Compound & Space group & System & Functional & Remark & Result & observed \\
\hline
Y2Ti2O5S2 & I4/mmm & - & r2SCAN & - & highest longitudinal-optic (LO) polar mode frequency 1027 cm-1 & - \\
AlY$_{4}$SiNO$_{8}$ & P2$_{1}$/c & - & HSE06 & - & computed bandgap 5.3 eV & band gap 4.56 eV (powder, 295 K, diffuse reflectance) \\
HfRu (111) (Pm-3m)/La$_{2}$GeI$_{2}$ (0001) (R-3m) interface & - & - & r²SCAN+rVV10 & this method failed a lab check: work of separation & work of separation W$_{sep}$ 1.06 J m-2 & - \\
La2Ir4AsP3 & P-4m2 & - & r2SCAN & - & lightness (L*) 73; a* 0.00; b* 5; C* 5 & - \\
Sn$_{4}$SeTe$_{3}$ & P2/c & neutral Sn on the Se site (SnSe), vs. pure elements, 32 atoms/cell & HSE06 & doubtful: it includes the strain energy of another functional's geometry & ΔE$_{f}$ 1.5 eV & - \\
RuAc$_{2}$O$_{5}$ & I4/m & - & r²SCAN shifted to the HSE06 gap & - & computed E$_{onset}$ − E$_{g}$ 0.16 eV; direct optical absorption onset E$_{onset}$ at 10 μm⁻¹ 3.08 eV; 589 nm absorption coefficient due to k-conserving transitions 0.00 per μm; maximum theoretical PV efficiency for a 0.5-micrometer-thick absorber (direct absorption only) 11.0 % & - \\
Cu$_{2}$Mg$_{2}$Sr & I4/mmm & - & MACE-MPA-0 (machine-learned potential) & - & lowest zone-center optical phonon frequency (negative if imaginary) 98.82 cm-1 & - \\
Zr$_{0.875}$Cr$_{0.125}$O$_{2}$ & P2$_{1}$/c & substitutionally disordered alloy & r2SCAN & - & mean atomic volume 11 Å^3/atom & - \\
Mo3SnN & Pm-3m & - & r2SCAN & - & total DOS at the Fermi energy calculated with SOC 0.54 per eV per atom & - \\
LiScC$_{2}$N$_{4}$ & Pbcn & - & r²SCAN shifted to the HSE06 gap & - & refractive index along the a axis at 589 nm 2.62; b-axis refractive index at 589 nm 1.79; refractive index for 589 nm light polarised parallel to the c-axis 1.81 & - \\
Ni$_{2}$SrF$_{6}$ & P-31m & Pt substitutional on Ni (PtNi), substitution level 1/6 & LDA+U & - & total spin magnetic moment of the cell 8 Bohr magnetons; largest atomic spin magnetic moment 1.764 Bohr magnetons & - \\
NbCu$_{16}$P$_{15}$N$_{32}$ & I-4 & - & HSE06 & - & mean atomic volume 10 Å^3/atom & - \\
La2ZrPd9 & P4/mmm & - & r2SCAN & - & La 5d PDOS at E$_{F}$ (states/eV/La atom) 0.31; La 4f PDOS at E$_{F}$ (states/eV/La atom) 0.033; Zr 4d PDOS at E$_{F}$ (states/eV/Zr atom) 0.40; Pd 4d PDOS at E$_{F}$ (states/eV/Pd atom) 0.041 & - \\
C$_{12}$H$_{8}$O$_{3}$ & P-1 & - & r²SCAN+rVV10 & - & formation energy from the elements -0.2 eV atom⁻¹ & - \\
ZrSiO$_{4}$ & I4$_{1}$/amd & Y substitutional on Zr next to a La substitutional on Zr (YZr–LaZr) & r2SCAN & - & (−1/−2) CTL above the VBM 0.45 eV & - \\
KGeSe$_{3}$ & P-1 & - & r²SCAN+rVV10 & - & electron effective mass m$_{e}$* (5° off the b-axis) 0.38 m0; effective mass m$_{n}$* for electrons 4° away from [10−1] 0.84 m0; effective mass m$_{n}$* for electrons 24° away from [111] 1.1 m0 & - \\